Calculated properties

| crystal | symmetry | system | observed | functional | remark | maximum zone-center phonon frequency (no LO-TO splitting) [cm⁻¹] |
|---|---|---|---|---|---|---|
| HfGe | Cmcm | - | - | hybrid DFT (HSE06) | without LO-TO splitting | 239 |
| Sc₂AlN₃ | P3̄m1 | under biaxial strain of +2.4% in the (0001) plane | - | DFT-PBEsol | without LO-TO splitting | 671 |
| Ba₃P₃N₇ | P2/c | - | - | DFT (r2SCAN) | without LO-TO splitting | 1102 |
| YCu₂As₂ | P3̄m1 | - | - | hybrid DFT (HSE06) | without LO-TO splitting | 217 |
| Na₂MgZrSe₄ | P2/m | under biaxial strain of -0.5% in the (010) plane | - | DFT (r2SCAN) | without LO-TO splitting | 275 |
| BiTiSbO₆ | P3̄1c | - | - | DFT (r2SCAN) | without LO-TO splitting | 692 |
| 6H-Ba₃ZnSb₂O₉ | - | - | - | DFT (r2SCAN) | without LO-TO splitting | 754 |
| IrSb₃S₆ | P2₁/m | - | - | r2SCAN+rVV10 | without LO-TO splitting | 363 |
| anti-ReO3 cuprous nitride | - | under biaxial strain of +2.25% in the (001) plane | Cu3N (cubic anti-ReO3, Pm-3m): highest zone-centre phonon = 629.1 cm⁻¹ (film, FTIR reflectivity and transmissivity) | PBEsol+U | without LO-TO splitting | 718 |
| LiBaSeH | P4/nmm | - | - | MACE-MPA-0 (machine-learned potential) | without LO-TO splitting | 685 |
| In₃AlP₂Sb₂ | P3m1 | in the Ga₃AlP₂Sb₂ lattice | - | MACE-MPA-0 (machine-learned potential) | without LO-TO splitting | 447 |
| ThSe₂Cl₂ | C2/m | under biaxial strain of +3% in the (001) plane | - | rVV10 | without LO-TO splitting | 263 |
| Y3Cu3SiGe2 | P-62m | - | - | PET-OMat-S (machine-learned potential) | without LO-TO splitting | 272 |
| MnNi₂Cu | I4/mmm | - | - | DFT (r2SCAN) | without LO-TO splitting | 278 |
| FePtF6 | R-3 | - | - | PET-OMat-S (machine-learned potential) | without LO-TO splitting | 627 |
| Cd₅OTe₄ | I4̄m2 | - | - | DFT-PBEsol | without LO-TO splitting | 280 |
| ZnInGaSe₄ | I4̄ | - | - | r2SCAN+rVV10 | without LO-TO splitting | 252 |
| GaSi3C3N | Pm | - | - | DFT (r2SCAN) | without LO-TO splitting | 854 |
| Ga₃AlNAs₃ | Pm | under biaxial strain of +0.5% in the (001) plane | - | MACE-MPA-0+D3(BJ) (machine-learned potential) | without LO-TO splitting | 438 |
| Hg₂GaAlCl₄ | Cm | - | - | DFT-PBEsol | without LO-TO splitting | 488 |
| MgMn₃SeSTe₂ | Cm | - | - | MACE-MPA-0 (machine-learned potential) | without LO-TO splitting | 289 |
| BiIn₂SbTe₆ | Pm | under biaxial strain of +3% in the (001) plane | - | r2SCAN+D3(BJ) | without LO-TO splitting | 152 |
| Ca₂TaMoO₆ | P2₁/m | - | - | r2SCAN+U | without LO-TO splitting | 816 |
| Na2AgCuTe2 | P-6m2 | - | - | DFT-PBEsol | without LO-TO splitting | 186 |
| BaEu₄Ca | P4/mmm | - | - | SevenNet-l3i5 (machine-learned potential) | without LO-TO splitting | 110 |
| Y3Ni3Cd2N2 | R-3m | - | - | PET-OMat-S (machine-learned potential) | without LO-TO splitting | 527 |
| MgYIr2Ga2 | P-3m1 | - | - | DFT-PBEsol | without LO-TO splitting | 301 |
| MnGaAl2 | I4/mmm | - | - | MACE-MPA-0 (machine-learned potential) | without LO-TO splitting | 328 |
| Zn₄S₂SeTe | R3m | - | - | DFT (LDA) | without LO-TO splitting | 341 |
| Ga₃Al₃N₂As₄ | P3m1 | in the In₃Al₃N₂As₄ lattice | - | DFT (r2SCAN) | without LO-TO splitting | 641 |
| BaAu₂ | P6/mmm | - | - | DFT (LDA) | without LO-TO splitting | 132 |
| Ba₂MgInZn₂Ga₄ | C222 | - | - | DFT (r2SCAN) | without LO-TO splitting | 242 |